GGA-PBEsol predicts that Bi3SbO8 (No. 2) has a bulk modulus B of 85 GPa.
r²SCAN gives MoZnGa2 (No. 139) a σ_abs/V for a small spherical nanoparticle in water at λ = 400–700 nm of 5.2 μm²/μm³ and a σ_abs/V for a small spherical nanoparticle in water at λ = 700–1350 nm of 1.9 μm²/μm³.
r²SCAN predicts that CaZn4Se4Te (No. 44) has a low-frequency dielectric constant of 9.6.
r²SCAN gives Ca2Ni3ZnSi4 (No. 115) a mean Bader effective charge Q_B of Ca of 1.37 e, a mean Bader effective charge Q_B of Ni of -0.75 e, a mean Bader effective charge Q_B of Zn of -0.01 e and a mean Bader effective charge Q_B of Si of -0.12 e.
EAM (force field) gives CoNi4Cu3 (No. 10) ((001) biaxial strain, ε = +1%) a ΔE vs. the undeformed cell of 2.323 meV/atom and a half-trace of the in-plane stress tensor (compression negative) of 3.171 GPa.
r²SCAN predicts that NbO2 (No. 2) (T = 300 K) (remark: metallic, and in good metals electrons carry most of the heat; the lattice part leaves out scattering by electrons, so may be too high) has a lattice thermal conductivity κ_L of 7.8 W/m-K, a κ_lat without phonon-isotope scattering of 7.8 W/m-K, a κ_lat (grain size 100 nm) of 5.3 W/m-K, a lattice thermal diffusivity α_L of 3.1 mm²/s, a ρc_v of 2.48 MJ/(m³ K) and a heat-capacity-weighted anharmonic linewidth-to-frequency ratio in percent of 1.9. Experiment gives NbO2 (I41/a) a thermal conductivity of 2.9 W/(m K) (film, 52 nm, along c, 295 K, time-domain thermoreflectance).
r2SCAN+rVV10 gives Rb3PmHo2Se6 (C2/m) an a-axis hole mass m_h,a of 0.52 mₑ, a hole effective mass along [010] of 0.52 mₑ and a hole effective mass m_h* normal to the (001) plane of 3.4 mₑ.
SevenNet-l3i5 (machine-learned potential) gives AlAsO4 (C2221) (-2% biaxial strain in the (001) plane) a V/N of 15.7 Å3/atom. Experimentally, unstrained AlAsO4 (P3121) has a volume of 13.68 Å³/atom (diffraction).